Calculated properties

orthorhombic NiMnAs (Pnma) | r2SCAN+rVV10 | ΔE_f -0.4 eV atom⁻¹
hexagonal HfB2 | PET-OMAD-S (machine-learned potential) (remark: without LO-TO splitting) | highest phonon wavenumber at q = 0 (without LO–TO splitting) 762 1/cm
trigonal Bi2Mg2Ca (P-3m1) | HSE06 hybrid DFT | calculated direct band gap 1.12 eV
cubic SnBaO3, at 5 gigapascals | DFT (PBE) | Hill shear modulus 98.70 GPa | E_Hill 246.2 GPa | elastic stiffness constant C11 300.6 GPa | elastic stiffness constant C12 93.36 GPa | elastic stiffness constant C44 95.56 GPa [observed: SnBaO3 (Pm-3m) at ambient pressure: shear modulus 99.9 GPa (ceramic, 298 K, 95% dense), Young's modulus 244 GPa (powder, ultrasonic pulse-echo)]
rhombohedral InCuCs2Br6 (R-3m) | r2SCAN+rVV10 | mass density 4.89 g cm⁻³ | E_compound − E_competing phases 19 meV per atom | crystal binding energy relative to isolated atoms 3.06 eV atom⁻¹
cubic NbW3 (Pm-3m) | DFT-LDA | electronic DOS in a window of about ±0.2 eV centered on the Fermi energy 1.450 states/eV per atom | average band velocity magnitude at E_F 3.468 10⁵ m/s
tetragonal ordered Cs0.5Li1.5Te (P4/nmm) | G₀W₀@r2SCAN (with r2SCAN's spin-orbit coupling added) | minimum vertical band gap from one-shot GW with spin-orbit coupling 3.75 eV | calculated G0W0+SOC direct–fundamental gap difference 0.00 eV
orthorhombic Ni3VB5 (Cmcm) | r2SCAN meta-GGA | mass density 6.59 g cm⁻³ | E_compound − E_competing phases 2 meV per atom | crystal binding energy relative to isolated atoms 5.93 eV atom⁻¹ | DOS(E_F) 0.40 per eV per atom
orthorhombic GaCuLa (Pnma) | r2SCAN+rVV10 | volume per atom 20 Å³/atom
zinc-blende GaN | PBE+D3(BJ) | hole effective mass m_h* harmonically averaged over directions 0.321 mₑ [observed: GaN (P63mc): hole mass 0.6 m_e (density-of-states)]
KScSi2O6 (C2/c) | DFT (PBE) | calculated direct band gap 4.91 eV
HgMnS2 (R3m) | r2SCAN+rVV10 | ΔE_f -0.6 eV atom⁻¹
triclinic ordered PbInI0.5Br2.5 (P1) | r2SCAN meta-GGA | magnetic moment 0.0 μB per atom
O3-ScNaO2 (R-3m), biaxially strained by -1% in the (0001) plane | r2SCAN meta-GGA | hole effective mass m_h* harmonically averaged over directions 1.030 mₑ | strain energy 2.666 meV per atom | mean in-plane stress σ_∥ (positive = tensile) -3.518 GPa
hexagonal Zn2AuCaP2 (P6_3/mmc) | DFT (PBEsol) | ΔE_f -0.5 eV atom⁻¹
CuAu-ordered InGaP2 (P-4m2), +1% biaxial strain in the (001) plane | DFT (PBEsol) | volume per atom 23 Å³/atom
orthorhombic Ga3PSe3 (Cmc2_1) | r2SCAN meta-GGA | mass density 4.81 g cm⁻³ | crystal binding energy relative to isolated atoms 3.41 eV atom⁻¹
orthorhombic GaZnCa (Imm2) | DFT (PBEsol) | magnetic moment 0.0 μB per atom
zinc-blende ZnSe, at 0.5 gigapascals | PET-OMat-S (machine-learned potential) | volume per atom 23 Å³/atom [observed: ZnSe (F-43m) at ambient pressure: volume 22.55 Å³/atom (diffraction)]
hexagonal Pt4LaSi (P6/mmm) | r2SCAN meta-GGA | ΔE_f -1.0 eV atom⁻¹
monoclinic Bi5SbTe9 (Cm), two-dimensional (2D) nanosheet, 1-layer | PET-OMat-S+D3(BJ) (machine-learned potential) | cleavage energy 0.4 J/m²
PbSiO3 (Pm-3m) | r2SCAN meta-GGA | bulk modulus 228 GPa [observed: PbSiO3 (P2/c): bulk modulus 52 GPa (synchrotron X-ray diffraction in a diamond anvil cell with helium)]
CaNi5P3 (Cmcm) | r2SCAN meta-GGA | magnetic moment 0.0 μB per atom
monoclinic ordered Ge0.25Sn0.75O2 (P2/m) | optB88-vdW | effective mass of electrons 0.14 mₑ
Ba4PrBiSe4 (I4/mmm) | DFT (PBE) | volume per atom 36 Å³/atom
hexagonal NbC (P-6m2) | PBE+rVV10L | electronic DOS in a window of about ±0.2 eV centered on the Fermi energy 0.827 states/eV per atom | average band velocity magnitude at E_F 3.633 10⁵ m/s | free-carrier plasma energy averaged over all directions 5.383 eV | in-plane Drude plasma frequency 5.544 eV | bare c-axis plasma frequency ω_p,c 5.045 eV | bulk resistivity × MFP, directional mean 7.086 10⁻¹⁶ Ω m²
Y3Si2 (P4/mbm) | DFT (PBE) | magnetic moment 0.0 μB per atom
cubic NaCs2SbF6 (Fm-3m) | HSE06 hybrid DFT | calculated direct band gap 5.68 eV
tetragonal PNH4 (P4_1) | r2SCAN+D4 | volume per atom 12 Å³/atom
tetragonal PdNiSb (P4/nmm) | DFT (PBE) | magnetic moment 0.0 μB per atom
LiIrGa2 (Fm-3m), at 12 GPa | optB88-vdW | calculated electronic band gap 0.0 eV [observed: LiIrGa2 (Fm-3m) at ambient pressure: band gap 0 eV (a metal, no gap)]
monoclinic Mo2NbS3Se3 (Cm), two-dimensional (2D) nanosheet, 2-layer | PBE+D3(BJ) | cleavage energy 0.6 J/m²